{"compound": "Sc4Pd3Au", "space_group": "R-3m", "method": "r2SCAN meta-GGA", "D(E_F) with spin-orbit interaction [per eV per atom]": 0.59}
{"compound": "NaAu3Ge", "space_group": "Pa-3", "method": "r2SCAN meta-GGA", "real relative permittivity (n² − k²) at 633 nm": -4.3, "ε″(633 nm)": 23}
{"compound": "BiPt4Te8", "space_group": "R-3m", "method": "r²SCAN+rVV10", "per-atom electron population of the occupied Bi(6s) states": 1.9, "occupied Bi 6s band centre relative to E_F [eV]": -11.11, "per-atom electron population of the occupied Bi(6p) states": 2.9, "per-atom electron population of the occupied Pt(5d) states": 8.8, "occupied Pt 5d band centre relative to E_F [eV]": -4.20, "per-atom electron population of the occupied Te(5s) states": 1.9}
{"compound": "Ia-3 Sc2O3(110) on Fd-3m C(110)", "method": "r²SCAN+rVV10 with HSE06 band edges", "valence band offset E_v(Sc2O3) − E_v(C) [eV]": -2.18, "conduction band offset E_c(Sc2O3) − E_c(C) [eV]": -1.80}
{"compound": "BaAg2AuZn", "space_group": "I4mm", "method": "r2SCAN meta-GGA", "electronic density of states near the Fermi level (within about 0.2 eV) [states/eV per atom]": 0.387, "polarization-averaged intraband plasma energy [eV]": 4.781, "basal-plane Drude plasma energy ħω_p [eV]": 4.654, "Drude plasma frequency for light polarized along c [eV]": 5.027, "ρ_0λ averaged over transport directions [10⁻¹⁶ Ω m²]": 17.26, "ρλ perpendicular to the c-axis [10⁻¹⁶ Ω m²]": 18.02}
{"compound": "TlSrSCl", "space_group": "R3m", "method": "HSE06 hybrid DFT", "theoretical smallest direct gap [eV]": 3.54, "theoretical energy gap including spin-orbit interaction [eV]": 3.41, "theoretical E_g^dir (with SOC) [eV]": 3.41}
{"compound": "CaMg14Hf", "space_group": "P-6m2", "system": "Sn substitutional on Mg (SnMg) (next to 2 Ca and 10 Mg), site fraction 1/28", "method": "r2SCAN meta-GGA", "unit-cell parameter a [angstrom]": 6.543, "c [angstrom]": 10.23, "mean distance between the dopant and its 12 nearest neighbours [angstrom]": 3.227, "relative change in mean atomic volume [%]": -0.632}
{"compound": "YFe", "space_group": "P63/mmc", "method": "r²SCAN+rVV10", "mean Y Bader volume [Å3]": 25.0, "mean Fe Bader volume [Å3]": 20.8}
{"compound": "Sr2NiAuAs2", "space_group": "P-6m2", "method": "r2SCAN meta-GGA", "volume [Å3/atom]": 23}
{"compound": "CaPb2PtO6", "space_group": "Cmmm", "method": "r2SCAN meta-GGA", "ε″ (interband, 3 eV)": 2.9, "ε″ (interband, 5 eV)": 3.5}
{"compound": "Ti3NbCu3", "space_group": "R3m", "method": "SevenNet-0 (machine-learned potential)", "remark": "without LO-TO splitting", "highest phonon wavenumber at q = 0 (without LO–TO splitting) [cm⁻¹]": 246}
{"compound": "Pd7Cu", "space_group": "Fm-3m", "method": "EAM (force field)", "polycrystalline longitudinal sound velocity [km s⁻¹]": 4.693, "transverse sound velocity v_t of the polycrystalline aggregate [km s⁻¹]": 2.089, "Θ_D (elastic) [K]": 288.3}
{"compound": "rocksalt CaS", "space_group": "Fm-3m", "system": "S self-interstitial (S_i), in the growth regime where the defect forms most readily", "method": "r²SCAN with HSE06 band edges", "formation energy with the Fermi level at midgap [eV]": 2.11}
{"compound": "Rb3RhH6", "space_group": "Fm-3m", "method": "AM05", "incompressibility [GPa]": 25}
{"compound": "chalcopyrite AgAlTe2", "method": "DD-r²SCANH with spin-orbit coupling", "theoretical band gap E_g [eV]": 2.2, "expt.": "band gap 2.27 eV (300 K, room-temperature measurement quoted from Tell et al.)"}
{"compound": "ZrGa2", "space_group": "Cmmm", "method": "r2SCAN meta-GGA", "PDOS(E_F) of zirconium 4d orbitals per eV per atom of Zr": 0.57, "PDOS(E_F) of gallium 4s orbitals per eV per atom of Ga": 0.023, "PDOS(E_F) of gallium 4p orbitals per eV per atom of Ga": 0.14}
{"compound": "AuIrTe2", "space_group": "R-3m", "method": "r²SCAN+rVV10", "D(E_F) with spin-orbit interaction [per eV per atom]": 0.02}
{"compound": "KFeCr2O8", "space_group": "C2/m", "method": "r²SCAN+U", "elastic shear modulus [GPa]": 19.8, "Young's modulus [GPa]": 49.2, "Poisson's coefficient ν": 0.24, "calculated density [g/cm3]": 2.99, "hydrostatic bulk modulus [GPa]": 25.0, "universal elastic anisotropy index": 1.8}
{"compound": "HfO2", "space_group": "Pmn21", "method": "MACE-MPA-0+D3(BJ) (machine-learned potential)", "volume [Å3/atom]": 11, "expt.": "HfO2 (P21/c): volume 11.53 Å³/atom (diffraction)"}
{"compound": "Ca(N3)2", "space_group": "Fddd", "method": "r2SCAN meta-GGA", "elastic tensor component C44 [GPa]": 19.7, "elastic tensor component C55 [GPa]": 17.5, "elastic tensor component C66 [GPa]": 45.0}
{"compound": "monoclinic TaAs2 (20-1)/trigonal HfS2 (0001)", "method": "r²SCAN+rVV10", "remark": "this method failed a lab check: work of separation", "work per unit area to separate the interface into two free surfaces [J/m2]": 0.355}
{"compound": "ScZr2Au", "space_group": "P4mm", "method": "r2SCAN meta-GGA", "incompressibility [GPa]": 96}
{"compound": "YPdAs", "space_group": "Pnma", "method": "r²SCAN with spin–orbit coupling", "remark": "The undoped crystal's own electrons and holes change the coefficient by 10 μV/K or more up to 10¹⁹ per cm³ at 300 K, up to 10²⁰ at 600 K and up to 10²⁰ at 900 K, and the second set's often at heavier doping and lower temperature too. Those values, of which some even have their sign reversed, hang on the gap, and on giving electrons and holes the same relaxation time. r2SCAN can close a real gap. HSE06 gives these bands a gap of 0.02 eV", "Seebeck coefficient at zero doping and 300 K with 1/τ(E) ∝ DOS(E) [uV/K]": 36, "Seebeck coefficient at zero doping and 600 K with 1/τ(E) ∝ DOS(E) [uV/K]": 61, "Seebeck coefficient at zero doping and 900 K with 1/τ(E) ∝ DOS(E) [uV/K]": 65}
{"compound": "LiRhS2", "space_group": "R-3m", "method": "HSE06 hybrid DFT", "theoretical band gap E_g [eV]": 2.0}
{"compound": "polar orthorhombic ZrO2", "system": "Sc substitutional on Zr (ScZr)", "method": "derived from HSE06, and from the study of a defect (r²SCAN, against HSE06's band edges)", "ΔE between dopant acceptor level E_A and nearest band edge [eV]": 0.94}
{"compound": "MnRhPtAl(110) surface", "space_group": "F-43m", "system": "6.4-Å-thick slab", "method": "r2SCAN meta-GGA", "magnetization M [μ_B/atom]": 1.2}
{"compound": "KBiTe2", "space_group": "R-3m", "system": "(10-10) surface, 7.8 Å film", "method": "PBEsol+D3(BJ)", "work function φ [eV]": 4.2}
{"compound": "Rb2PuO5", "space_group": "P4/mmm", "method": "r2SCAN meta-GGA", "plutonium site moment [Bohr magnetons]": 1.08}
{"compound": "Cs2ZnGeTe4", "space_group": "C2/c", "method": "HSE06 hybrid DFT", "theoretical band gap E_g [eV]": 1.2}
{"compound": "(NixFe1−x)2B (x = 0.25)", "space_group": "I4/mcm", "system": "randomly mixed alloy", "method": "r2SCAN meta-GGA", "ΔE_mix [meV per atom]": 27.1, "alloy interaction parameter [eV per shared site]": 0.217, "net spin magnetic moment per atom [μ_B/atom]": 1.21, "calculated density [g/cm3]": 7.62, "relative excess volume V^E/V_Vegard [%]": 0.2}
{"compound": "Gd2Po2O7", "space_group": "Fd-3m", "method": "r2SCAN meta-GGA", "incompressibility [GPa]": 148}
{"compound": "β-cristobalite SiO2", "space_group": "I-42d", "system": "V substituting for Si, 1 in 16", "method": "HLE17", "total magnetic moment per cell [Bohr magnetons]": 1, "maximum spin magnetic moment on a single atom [Bohr magnetons]": 1.018}